Calculated properties

cubic Zn₃NF₃ [Pm3̄m] | r2SCAN meta-GGA | ρ: 5.81 g/cm^3 | ΔE vs. competing phases: 50 meV/atom | E_coh: 3.35 eV per atom
rhombohedral Ba₂PdPtCu₆ [R3̄m] | r2SCAN meta-GGA | absorptive part of the interband relative permittivity at 0.5 eV: 31 | absorptive part of the interband relative permittivity at 0.75 eV: 29 | absorptive part of the interband relative permittivity at 1 eV: 34 | absorptive part of the interband relative permittivity at 1.25 eV: 35 | absorptive part of the interband relative permittivity at 1.5 eV: 26 | absorptive part of the interband relative permittivity at 2 eV: 18
hexagonal TlAs₂ [P6/mmm] | MACE-MPA-0 (machine-learned potential) | lowest zone-centre optic mode frequency (negative when imaginary): -83.07 1/cm
Ni9Pd2Pt [P4/mmm] | r2SCAN meta-GGA | modulus of the Ni atomic spin moment with SO coupling: 0.91 Bohr magnetons | modulus of the Pd atomic spin moment with SO coupling: 0.31 Bohr magnetons | modulus of the Pt atomic spin moment with SO coupling: 0.39 Bohr magnetons | spin contribution to the total magnetic moment with SOC: 8.52 μB per formula unit
hexagonal Pr₅Co₁₉B₆ [P6/mmm] | r2SCAN meta-GGA | mean Bader atomic volume of praseodymium: 17.6 Å³ | mean Bader atomic volume of cobalt: 12.5 Å³ | mean Bader atomic volume of boron: 8.6 Å³
orthorhombic NiGe [Pnma], (111) surface, no spin | r2SCAN meta-GGA | surface energy σ: 1.43 J m⁻²
monoclinic CrP₃O₉ [C2/c] | r²SCAN+U | elastic stiffness constant C11: 137 GPa | elastic stiffness constant C12: 44.0 GPa | elastic stiffness constant C13: 22.9 GPa | elastic stiffness constant C22: 166 GPa | elastic stiffness constant C23: 59.1 GPa | elastic stiffness constant C33: 123 GPa
orthorhombic Ge₂O₃(SO₄) [Pmn2₁] | r²SCAN+rVV10 and r²SCAN | dimensionless Fröhlich coupling strength for electrons: 2.28 | electron-polaron binding energy Eb: 137 meV | polaron-renormalized electron effective mass: 0.87 m_e | hole Fröhlich coupling constant: 16.1 | average LO phonon energy: 58 meV
PtOF2 [Pca21], holes | r²SCAN + SOC (remark: The undoped crystal's own electrons and holes change the coefficient by 10 μV/K or more up to 10¹⁸ per cm³ at 600 K and up to 10²⁰ at 900 K, and the second set's often at heavier doping and lower temperature too. Those values, of which some even have their sign reversed, hang on the gap, and on giving electrons and holes the same relaxation time. r2SCAN usually makes a gap too narrow. HSE06 gives these bands a gap of 2.24 eV; The holes are so heavy that they may hop rather than move in bands, which the calculation assumes) | thermopower at 900 K for a doping level of 1e+18 cm⁻³: -330 uV/K | thermopower at 900 K for a doping level of 1e+19 cm⁻³: 102 uV/K | thermopower at 900 K for a doping level of 1e+20 cm⁻³: 404 uV/K | thermopower at 900 K for a doping level of 1e+21 cm⁻³: 218 uV/K
K2CaCd2O4 [C2/m] | r2SCAN meta-GGA | size of the Ca NMR quadrupolar coupling CQ: 2.51 MHz | frequency of the uppermost Ca NQR line: 0.498 MHz | main component Vzz of the EFG tensor at Cd: -20.0 ×10²¹ V/m² | electric field gradient asymmetry η at the cadmium nucleus: 0.30
alpha-V₂O₅, O self-interstitial (Oᵢ), optimal growth conditions for forming the defect | r²SCAN+rVV10 with HSE06 band edges (remark: further charges may be stable) | defect formation energy of the 0 charge state for EF at the valence band edge: 1.83 eV | defect formation energy of the -2 charge state for EF at the valence band edge: 7.10 eV
tetragonal BaSi₂P₂ [P4₂mc], negative charge carriers (e⁻) | r²SCAN + SOC (remark: The undoped crystal's own electrons and holes change the coefficient by 10 μV/K or more up to 10¹⁸ per cm³ at 900 K, and the second set's often at heavier doping and lower temperature too. Those values hang on the gap, and on giving electrons and holes the same relaxation time. r2SCAN usually makes a gap too narrow. HSE06 gives these bands a gap of 1.33 eV) | thermopower at 600 K for a doping level of 1e+18 cm⁻³: -649 uV/K | thermopower at 600 K for a doping level of 1e+19 cm⁻³: -451 uV/K | thermopower at 600 K for a doping level of 1e+20 cm⁻³: -258 uV/K | thermopower at 600 K for a doping level of 1e+21 cm⁻³: -88 uV/K
zircon-type ScPO4 [I41/amd], N on O's site, in the growth that favours it most | r²SCAN with HSE06 band edges | defect formation energy of the 0 charge state for EF at the valence band edge: 2.31 eV | defect formation energy of the -1 charge state for EF at the valence band edge: 4.89 eV
tetragonal Pt₅AlP (100) [P4/mmm], Pt₂Al-terminated, with Pt₃P beneath and, on the other side, Pt₃P-terminated, with Pt₂Al beneath | r2SCAN meta-GGA | γ_avg: 1.86 J m⁻² | isotropic part of the mean tensile surface stress: 2.2 N/m
monoclinic Sc₃SiTe₂ [C2/m] | r2SCAN meta-GGA | L* value: 68 | a* (CIELAB colour): 3 | color parameter b*: 2 | chroma (C*ab): 4
double perovskite Ba₂YSbO₆ [Fm3̄m], negative charge carriers (e⁻) | HSE06 + SOC | thermopower at 600 K for a doping level of 1e+18 cm⁻³: -474 uV/K | thermopower at 600 K for a doping level of 1e+19 cm⁻³: -280 uV/K | thermopower at 600 K for a doping level of 1e+20 cm⁻³: -129 uV/K | thermopower at 600 K for a doping level of 1e+21 cm⁻³: -74 uV/K
KRbCo4Se4 [Cmmm] | HSE06 hybrid DFT (remark: doubtful) | volume per atom: 22.6 A^3/atom
CsAgCu2S2 [C2/m] | r²SCAN+rVV10 | heat of formation: -0.56 eV per atom
rhombohedral RbK₂BiBr₆ [R3] | r²SCAN+rVV10 shifted to the HSE06 gap | refractive index at 589 nm (E ⊥ c): 1.89 | nc(589 nm): 1.88
cubic MgMnPdAu [F4̄3m] | r2SCAN meta-GGA | closest Mg–Au contact distance: 2.76 Å | closest Mg–Pd contact distance: 2.76 Å | closest Mn–Pd contact distance: 2.76 Å
hexagonal HfFeC [P6̄2m] | r2SCAN meta-GGA | main component Vzz of the EFG tensor at Hf: -2.33 ×10²¹ V/m² | electric field gradient asymmetry η at the hafnium nucleus: 0.47 | size of the Hf NMR quadrupolar coupling CQ: 190 MHz | frequency of the uppermost Hf NQR line: 39.8 MHz | main component Vzz of the EFG tensor at Fe: -2.99 ×10²¹ V/m² | electric field gradient asymmetry η at the iron nucleus: 0.34
cubic Ba₂GaSbO₆ [Fm3̄m] | r2SCAN meta-GGA | vibrational frequency with the highest IR intensity: 223 1/cm | infrared intensity IIR of the strongest IR-active phonon: 3455 km/mol | combined IR intensity of all vibrational modes: 8374 km/mol | highest longitudinal-optic (LO) polar mode frequency: 671 1/cm
SrCu2GeS4 [P3221] | r²SCAN + SOC | σ/τ (undoped, 900 K): 0.00063 ×10¹⁸ per Ω m s
monoclinic Mn₅Si₂O₁₀ [P2₁/c] | r²SCAN+U | b-axis hole mass mh,b: 5.3 m_e | mh* along c: 8.9 m_e | hole effective mass along a*: 48 m_e
stannite Cu₂ZnGeTe₄ (001), terminated by half a plane of Cu, with 2 Te beneath | r²SCAN+rVV10 | surface energy σ: 0.52 J m⁻²
tetragonal AgCu₂I₄ [P4̄2m], +2.4% (001) biaxial strain, out-of-plane dimension fixed | optPBE-vdW | DOS within ~0.2 eV of EF: 0.850 states/eV per atom
orthorhombic Ca₃Mn₂O₇ [Cmc2₁], Al at the Mn position (Al_Mn), doped with 25% aluminum | DFT-LDA (remark: not the ground state) | computed energy gap between occupied and unoccupied states: 0.000 eV | computed largest gap near EF: 0.314 eV [lab value: undoped Ca3Mn2O7 (Cmc21): band gap 1.29 eV (polycrystal, 295 K, diffuse reflectance)]
orthorhombic Li₃CuCl₆ [Cmc2₁] | r2SCAN meta-GGA | heat of formation: -1.38 eV per atom
monoclinic ordered GeTe₀.₅S₀.₅ [P2₁/m], negative charge carriers (e⁻) | r²SCAN + SOC (remark: The undoped crystal's own electrons and holes change the coefficient by 10 μV/K or more up to 10¹⁸ per cm³ at 600 K and up to 10¹⁹ at 900 K, and the second set's often at heavier doping and lower temperature too. Those values, of which some even have their sign reversed, hang on the gap, and on giving electrons and holes the same relaxation time. r2SCAN usually makes a gap too narrow. HSE06 gives these bands a gap of 0.83 eV) | (S²σ/τ)_max at T = 600 K: 77 ×10¹⁰ W/(m K² s) | (S²σ/τ)_max at T = 900 K: 130 ×10¹⁰ W/(m K² s)
tetragonal MgTi₂O₄ [I4₁/a] | r²SCAN+U | cv at 298 K: 0.708 kJ/(kg K)
monoclinic Cs₃KAs₂O₅ [Cm] | r2SCAN meta-GGA | average QTAIM charge of Cs: 0.84 e | average QTAIM charge of K: 0.87 e | average QTAIM charge of As: 1.60 e | average QTAIM charge of O: -1.32 e
Heusler Co₂FeSi | r²SCAN+DMFT at 600 K with a fixed double counting, paramagnetic, with an assumed rate for phonons | thermoelectric power calculated within DMFT at 600 K: -45.9 uV/K